First-principles data

We ran PBEsol+D3(BJ) on monoclinic MgGa4O7 (space group C2/c) (P = 3 GPa) and found that its computed energy band gap is 2.77 eV.

We ran r2SCAN on tetragonal LiSrP (space group P4/nmm) and found that its computed energy band gap is 1.20 eV.

When monoclinic Ti2Al2C3 (space group C2/m) (+6.75% shear deformation between [001] and [010]) is calculated with r2SCAN, the computed energy band gap is 0.00 eV.

When monoclinic Fe3PdAs8 (space group P2/m) is calculated with HSE06, the computed energy band gap is 0.00 eV.

When trigonal Cd2HgTe3 (space group P3m1) is calculated with PBEsol (remark: doubtful: the gap is so narrow that the bands may be crossed or inverted), the computed energy band gap is 0.02 eV.

We ran HSE06 on orthorhombic Fr3KBr4 (space group Cmmm) ([010] axis strained uniaxially by -3%) and found that its computed energy band gap is 4.87 eV.

We ran HSE06 on Zr2TiN4 (space group Pnma) and found that its computed energy band gap is 1.89 eV.

When Rb2Li2CoO4 (space group P-1) is calculated with r2SCAN+U, the computed energy band gap is 1.93 eV.

We ran HSEsol on cubic ZrZn3 (space group Pm-3m) and found that its computed energy band gap is 0.00 eV.

We ran HSE06 on triclinic LiSi3BO8 (space group P1) and found that its computed energy band gap is 7.70 eV.

When PdV7Ge4 (space group P-3m1) is calculated with HSE06, the computed energy band gap is 0.00 eV.

We ran r2SCAN on tetragonal Ba2PtAg3In4 (space group P-4m2) and found that its computed energy band gap is 0.00 eV.

When cubic Nb3WO8 (space group Pm-3m) ([111] axis strained uniaxially by +0.8%) is calculated with r2SCAN, the computed energy band gap is 0.00 eV.

When AgCoCl3 (space group C2/c) is calculated with HSE06, the computed energy band gap is 3.58 eV.

We ran r2SCAN on cubic NaPb7 (space group Fm-3m) and found that its computed energy band gap is 0.00 eV.

When tetragonal ordered LaAs0.125P0.375Sb0.5 (space group I4/mmm) (constrained to the Y8AsP3Sb4 lattice) is calculated with HSE06, the computed energy band gap is 0.00 eV.

We ran r2SCAN on orthorhombic Tl2ZrO5 (space group Pnma) and found that its computed energy band gap is 0.79 eV.

We ran GW (G₀W₀@HSE06) on tetragonal zinc diselenide (space group P-421m) and found that its computed energy band gap is 2.70 eV.

When orthorhombic PdHf31O64 (space group Cmm2) is calculated with HSE06, the computed energy band gap is 3.53 eV.

When monoclinic CoRh2IrO8 (space group P2/m) is calculated with r2SCAN+U, the computed energy band gap is 0.00 eV.

When a statistically disordered mixed crystal of (Bi0.2335Sb0.7665)2Te3 (space group R-3m) is calculated with HSE06, the computed energy band gap is 0.50 eV.

When SiSSe (space group P21/c) is calculated with LC-ωPBE, the computed energy band gap is 8.87 eV.

In the lab, RhAsS (phase not stated) shows a band gap of 1.2 eV. We ran PBEsol+DMFT on cubic RhAsS (space group P213) and found that its computed energy band gap is 1.49 eV.

We ran LDA on BeO2 (space group Pa-3) and found that its computed energy band gap is 4.04 eV.

We ran HSE06 on monoclinic TiSn2Se6 (space group C2/m) (constrained to the ZrSn2Se6 lattice) (remark: doubtful) and found that its computed energy band gap is 0.50 eV.

We ran HSE06 on orthorhombic K2TlBi (space group Pbcm) and found that its computed energy band gap is 0.00 eV.

We ran HSE06 on orthorhombic C14H22N2Sn (space group Cmcm) and found that its computed energy band gap is 2.52 eV.

We ran HSE06 on rhombohedral TlFe(SeO4)2 (space group R-3) and found that its computed energy band gap is 3.26 eV.

When trigonal ScMo2S4Cl3 (space group P312) (start: r²SCAN) is calculated with GW (G₀W₀@r2SCAN), the computed energy band gap is 2.02 eV.

As measured, NbS2 (phase not stated) has a band gap of 0 eV (a metal, no gap). When 1T-niobium disulfide (space group P-3m1) is calculated with r2SCAN, the computed energy band gap is 0.00 eV.

In experiments on Ga0.75Al0.25N (alloy, P63mc), the band gap is 3.95 eV (film, 106 nm, 300 K, spectroscopic ellipsometry). When tetragonal ordered Ga0.75Al0.25N (space group I-42m) ([001] axis strained uniaxially by -1.5%) is calculated with mBJ, the computed energy band gap is 3.44 eV.

We ran GW (G₀W₀@r2SCAN) on tetragonal AgInSiSe4 (space group I-4) and found that its computed energy band gap is 2.48 eV.